Q: What does r2SCAN+rVV10 give for Ru(0001) on VB(111) (CrB structure)?
A: The work of interfacial separation per unit area is 5.21 J m-2, the W_ad (capped at 2γ_metal) is 5.21 J m-2, the contact angle (CA) is 53 deg and the interface spacing is 1.74 Å.

Q: What does r2SCAN give for V5Mo4Co in P4/mmm?
A: The atomic volume is 14 A^3/atom.

Task: estimate the r2SCAN result for Y3PtGe3 in C2/m.
Answer: average interband dielectric loss factor ε″ over the 800–2500 nm band 27

Q: What does HSE06+D3(BJ) give for Sb2SSeTe in P2_1/m ((010) plane strained biaxially by +2%)?
A: The theoretical E_g is 0.3 eV.

Q: What does r2SCAN give for HfZr2NiRh2Al3 in Amm2?
A: The V_zz(Hf) is 12.4 ×10²¹ V/m², the η_Q(Hf) is 0.29, the magnitude of C_Q(Hf) is 1008 MHz, the max. NQR freq. (Hf) is 214 MHz, the V_zz(Zr) is 4.68 ×10²¹ V/m² and the η_Q(Zr) is 0.50.

Q: What does r2SCAN shifted to the HSE06 gap give for BaSn2IF5 in Pmma?
A: The a-axis refractive index at 589 nm is 2.21, the index of refraction for b-polarized light (589 nm) is 2.13 and the real part of the refractive index for E ∥ c at 589 nm is 1.98.

Q: What does r2SCAN give for BaVO2(PO4) in P2_1/c?
A: The ΔH_f is -2.8 eV/atom.

Task: estimate the r2SCAN result for Li3Y3HfS8 in R-3m.
Answer: atomization energy per atom with SOC 5.16 eV/atom

Q: What does r2SCAN give for zinc monoarsenide (ZnAs) in Pbca (temp. 300 K)?
A: The 3rd-order/2nd-order force ratio in percent for thermal displacements with classical statistics is 21, the percentage contribution of four-phonon processes to the scattering of heat-carrying phonons is 8 and the off-diagonal contribution to lattice thermal conductivity in percent is 6.

Q: What does r2SCAN give for Sr8Ga16S31 in P1?
A: The theoretical E_g is 2.3 eV.

Task: estimate the PBEsol+DMFT at 600 K with a fixed double counting result for MnAlB4 in P6/mmm (double counting: fixed, bands: pbesol, kelvin: 600).
Answer: minimum of the magnetic-ion character at the VBM and at the CBM (DMFT, 0 if gapless or if the gap is set by a wide band) 0.00 % and DMFT lasting moment m averaged over the Mn sites 2.86 μ_B

Q: What does HSEsol give for Mn2HfWO8 in Cmmm (remark: not the ground state)?
A: The effective mass of electrons is 0.91 m0.

Q: What does HSEsol+SOC give for NbRu5CoAl5 in I-4m2?
A: The atomic volume is 13 A^3/atom.

Task: estimate the r2SCAN result for D019 trinickel aluminide.
Answer: number of electrons in occupied 3d states per Ni atom 8.9, occupied Ni 3d band center relative to the Fermi level -1.99 eV, number of electrons in occupied 3p states per Al atom 2.5 and occupied Al 3p band center relative to the Fermi level -4.12 eV

Q: What does r2SCAN give for Hf3BC2 in Cmcm?
A: The theoretical density is 12.37 g/cm^3, the cohesive energy E_c is 7.74 eV/atom and the DOS(E_F) is 0.221 per eV per atom.

Task: estimate the r2SCAN+SOC result for holes in double perovskite Ca2ScSbO6.
Answer: highest power factor normalised by the relaxation time at 300 K 19 ×10¹⁰ W/(m K² s), highest power factor normalised by the relaxation time at 600 K 23 ×10¹⁰ W/(m K² s) and highest power factor normalised by the relaxation time at 900 K 25 ×10¹⁰ W/(m K² s)

Task: estimate the r2SCAN+SOC result for Na2YbCdSb2 in Pmc2_1 (remark: The undoped crystal's own electrons and holes change the coefficient by 10 μV/K or more up to 10²¹ per cm³ at 300 K, up to 10²¹ at 600 K and up to 10²¹ at 900 K, and the second set's often at heavier doping and lower temperature too. Those values, of which some even have their sign reversed, hang on the overlap, and on giving electrons and holes the same relaxation time. r2SCAN can close a real gap. HSE06 gives these bands a gap of 0.68 eV; The holes are so heavy that they may hop rather than move in bands, which the calculation assumes).
Answer: σ/τ at zero doping and T = 300 K 7.4 ×10¹⁸ per Ω m s, σ/τ at zero doping and T = 600 K 24 ×10¹⁸ per Ω m s and σ/τ at zero doping and T = 900 K 42 ×10¹⁸ per Ω m s

Task: estimate the r2SCAN result for tetragonal strontium titanium trioxide in I4/mcm.
Answer: E_hull 0.0 meV atom⁻¹, cohesive energy E_c 6.45 eV/atom and theoretical density 5.11 g/cm^3
Measurements on SrTiO3 (Pm-3m) find a density of 5.117 g/cm³ (single crystal).

Task: estimate the r2SCAN+U result for LaMnO4 in I4_1/amd.
Answer: shear modulus μ 32.3 GPa, Young's modulus of elasticity 88.4 GPa, lateral contraction ratio ν 0.37, theoretical density 4.78 g/cm^3, K 107 GPa and A^U 7.0

Task: estimate the r2SCAN result for a random solid solution of Ba4Nb1.5Ta0.5O9 in P6_3/m.
Answer: ΔH_f -3.2 eV/atom

Task: estimate the optB88-vdW result for AgCd2GaS4 in I-42m.
Answer: theoretical E_g (direct) 0.884 eV
In experiments on AgCd2GaS4 (Pmn21), the band gap is 2.15 eV (300 K).

Task: estimate the r2SCAN+rVV10 result for the Pb(111)/Mo2C(110) interface.
Answer: work of interfacial separation per unit area 2.24 J m-2, W_ad (capped at 2γ_metal) 0.93 J m-2, contact angle (CA) 0 deg and interface spacing 1.91 Å

Task: estimate the r2SCAN result for Mg2SSe in I-42d.
Answer: softest optical mode frequency at q = 0 (negative if unstable) 96.58 1/cm, average lattice thermal conductivity at 300 K 13.80 W m⁻¹ K⁻¹, lattice contribution to the thermal conductivity normal to the c axis at 300 K 13.72 W m⁻¹ K⁻¹, c-axis κ_lat at 300 K 13.97 W m⁻¹ K⁻¹ and κ_l,avg (300 K, no isotope scattering) 14.52 W m⁻¹ K⁻¹

Task: estimate the r2SCAN+rVV10 result for Pm-3m TbHg(100) on I4/mcm BaTe2(101).
Answer: minimum distance across the interface d_min 3.01 Å and interface dipole Δ -0.0593 eV

Task: estimate the r2SCAN result for Cu2HgSnS4 in I-42m.
Answer: percent a-axis strain at 1% volumetric strain 0.33 and percent expansion of the c axis for 1% volume expansion 0.34

Q: What does r2SCAN+rVV10 with HSE06 band edges give for the barium vacancy (V_{Ba}) in BaHgSe2 in Pmc2_1 (2a site (0, 0.39, 0.32), most favorable growth conditions for the defect)?
A: The energy of defect formation with the Fermi level at the gap centre is 1.48 eV.

Task: estimate the r2SCAN result for La2Pd9In in Cmmm.
Answer: Pd–In nearest-neighbor distance 2.67 Å, smallest palladium–palladium separation d_min 2.67 Å and La–Pd nearest-neighbor distance 3.07 Å

Q: What does r2SCAN give for SrCu2Ga in Pmmn?
A: The optical absorption per unit volume of a small spherical particle in water between 400 and 700 nm is 37 μm²/μm³ and the optical absorption per unit volume of a small spherical particle in water between 700 and 1350 nm is 3.6 μm²/μm³.

Task: estimate the r2SCAN result for Sr2Cu2O5 in Pbam.
Answer: reflectance at 450 nm 48 %, reflectance at 550 nm 48 %, reflectance at 633 nm 42 % and reflectance at 650 nm 41 %

Q: What does HSE06+SOC give for electron carriers in LiSr3SbO6 in R-3c?
A: The Seebeck coefficient α for a doping density of 1e+18/cm³ at 300 K is -378 uV/K, the Seebeck coefficient α for a doping density of 1e+19/cm³ at 300 K is -190 uV/K and the Seebeck coefficient α for a doping density of 1e+20/cm³ at 300 K is -58 uV/K.

Task: estimate the r2SCAN result for Sr2NiIr3Ge4 in P-4m2.
Answer: Ir–Ge nearest-neighbor distance 2.48 Å, Ni–Ge nearest-neighbor distance 2.48 Å and Sr–Ir nearest-neighbor distance 3.28 Å

Q: What does r2SCAN, against HSE06's band edges give for an interstitial fluorine atom (F_{i}) in SnGe2O6 in P4_2/mnm?
A: The donor ionization energy ΔE_D from the conduction band edge is 1.36 eV, the defect acceptor level above the valence band edge is 1.85 eV and the min(E_T − E_V, E_C − E_T) for the deepest defect level is 1.36 eV.